DFT results

Compound; Symmetry; System; Method; Remark; Atomic volume [Å³ per atom]; experiment
Sr2ZnTe2F2; P-4m2, #115; -; DFT (LDA); -; 22.2; -
Mg5Pd2Au; Pbam, #55; -; DFT (r2SCAN); -; 17.5; -
CsBi3Se5; Pnma, #62; -; BEEF-vdW; -; 35.0; volume = 32.86 Å³/atom (293 K, diffraction)
CdSc2S4 thiospinel; -; -; vdW-DF-cx; -; 21.9; -
PtCu; Pm-3m, #221; -; CHGNet 0.3.0 (machine-learned potential); -; 13.8; -
Ta2NiO4Se2; C2/c, #15; -; r²SCAN+rVV10; -; 15.4; -
Rb3HgMn2Br9; P-3m1, #164; -; r²SCAN+U+rVV10; -; 31.4; -
RhTiRuO6; P-31c, #163; -; DFT (r2SCAN); -; 10.2; -
MnAlSi2; Cmcm, #63; -; DFT (r2SCAN); -; 12.8; -
LiBiBO3; P-1; -; DFT (r2SCAN); -; 13.6; -
TiZn2Si; P4/mmm, #123; -2% biaxial strain in the (001) plane; SOGGA; -; 13.3; -
FrCmSe4; P4/nbm, #125; -; r²SCAN+rVV10; -; 30.6; -
NaInSe2; R3m, #160; -; DFT-PBEsol; -; 24.2; NaInSe2 (R-3m): volume = 23.79 Å³/atom (diffraction)
RbAlTi2N4; R-3m, #166; -; r²SCAN+rVV10; -; 11.2; -
CsCo2Se2; I4/mmm, #139; -; MS-PBEl; doubtful: it relaxed to a cell whose proportions differ from the given one's by over 8%; 24.1; -
KSr3Br7; C2/m, #12; -; r²SCAN+rVV10; -; 34.5; -
SnReS4; C2/m, #12; -; rVV10; -; 21.4; -
Nb2V2Au3; P3m1, #156; -; PET-OMat-S (machine-learned potential); not the ground state; 17.3; -
germanium ditelluride; P-3m1, #164; -; DFT-PBEsol; -; 26.7; -
KAsHf2O6; Amm2; at 3 GPa; DFT (r2SCAN); -; 13.5; -
PtSnSb; P2/m, #10; -; DFT (r2SCAN); -; 23.7; -
CdHg2Zn2Se5; R3m, #160; +1.2% biaxial strain in the (0001) plane; PET-OMAD-S (machine-learned potential); -; 26.4; -
Tl2(SH)Br; P21/m, #11; -; r²SCAN+rVV10; -; 25.9; -
BeZnTe2; P-4m2, #115; -; DFT-PBEsol; -; 24.8; -
molybdenum disilicide; P6222, #180; -; r²SCANh; -; 13.2; MoSi2 (I4/mmm): volume = 13.42 Å³/atom (diffraction)
CaRh3Sn2; P6/mmm, #191; -; PET-MAD-S 1.6 (machine-learned potential); -; 19.9; -
Ga2Si2O7; P21/c, #14; -; DFT (r2SCAN); -; 10.9; -
AgInTeS; I212121, #24; -; DFT-PBEsol; -; 28.0; -
Au2Cd3; P-3m1, #164; -; DFT (LDA); -; 19.9; -
RbCdCl2Br; P4/mmm, #123; -1% uniaxial strain along [001]; r²SCAN0; -; 29.6; -
Mo2SSeTe2; Pm; -; optB88-vdW; -; 23.7; -
Al4P3As; R3m; -1.5% biaxial strain in the (0001) plane; PET-OMat-S (machine-learned potential); -; 21.0; -